DFT results

Compound, Space group, System, Method, Remark, Result
tetragonal YPd₆Al, "P4/mmm, tetragonal", -, MACE-MPA-0 (machine-learned potential), without LO-TO splitting, highest phonon wavenumber at q = 0 (without LO–TO splitting) 229 cm^-1
Na2NiBr5, I4mm, -, PBEsol, -, largest on-site spin moment 0.649 Bohr magnetons
MgBe2F6, C2, -, "a hybrid's calculation of manganese's light (HSE06 ΔSCF on r²SCAN+U's structure, scaled to measurement)", -, Mn²⁺ emission energy 2.5 eV
orthorhombic Ca₂PdF₆, "Cmce, orthorhombic", p-type conduction, r²SCAN with spin–orbit coupling, "The undoped crystal's own electrons and holes change the coefficient by 10 μV/K or more up to 10¹⁸ per cm³ at 900 K, and the second set's often at heavier doping and lower temperature too. Those values hang on the gap, and on giving electrons and holes the same relaxation time. r2SCAN usually makes a gap too narrow. HSE06 gives these bands a gap of 3.76 eV; The holes are so heavy that they may hop rather than move in bands, which the calculation assumes", absolute Seebeck coefficient S(T = 300 K) at doping level N = 1e+18 cm⁻³ 822 uV/K; absolute Seebeck coefficient S(T = 300 K) at doping level N = 1e+19 cm⁻³ 624 uV/K; absolute Seebeck coefficient S(T = 300 K) at doping level N = 1e+20 cm⁻³ 425 uV/K; absolute Seebeck coefficient S(T = 300 K) at doping level N = 1e+21 cm⁻³ 222 uV/K
monoclinic Na₂BaThTe₄, "P2/m, monoclinic", -, r²SCAN+rVV10 shifted to the HSE06 gap, -, RI at 589 nm (vibration direction 45° from a) 2.73; refractive index nb at 589 nm 2.94; refractive index at 589 nm at 25° to the c axis 2.96
AcGe3, P63/mmc, -, r2SCAN, -, cell volume per atom 23.6 Å3/atom
α-PbO, P4/nmm, -, r²SCAN+rVV10, -, mean linear thermal expansivity at 100 K 12.8 ppm/K; mean linear thermal expansivity at 200 K 15.1 ppm/K; mean linear thermal expansivity at 300 K 15.8 ppm/K; mean linear thermal expansivity at 400 K 16.2 ppm/K; mean linear thermal expansivity at 500 K 16.3 ppm/K; mean linear thermal expansivity at 700 K 16.5 ppm/K
rhombohedral perovskite praseodymium aluminate, -, -, r2SCAN, -, average on-site IFC (Pr) 209 N/m; average on-site IFC (Al) 325 N/m; average on-site IFC (O) 217 N/m
cubic ScAgSi, "F4̄3m, cubic", -, r2SCAN, -, B0 85 GPa
orthorhombic ordered Mg₀.₂Cd₀.₄Hg₀.₄Te, "Imm2, orthorhombic", -, PBEsol, -, cell volume per atom 34.1 Å3/atom
monoclinic KAlP₄O₁₂, "C2/m, monoclinic", electrons as charge carriers, HSE06 with spin–orbit coupling, -, maximum power factor per unit relaxation time (PF/τ) at 300 K 3.0 ×10¹⁰ W/(m K² s); maximum power factor per unit relaxation time (PF/τ) at 600 K 8.7 ×10¹⁰ W/(m K² s); maximum power factor per unit relaxation time (PF/τ) at 900 K 15 ×10¹⁰ W/(m K² s)
tetragonal ordered Ba₀.₅Sr₀.₅IrSi, "P4mm, tetragonal", -, r²SCAN+rVV10, -, modulus of rigidity 31.3 GPa; modulus of elasticity in tension 74.8 GPa; Poisson's coefficient ν 0.19; crystal density 7.11 g/cm3; modulus of hydrostatic compression 25.4 GPa; AU 5.0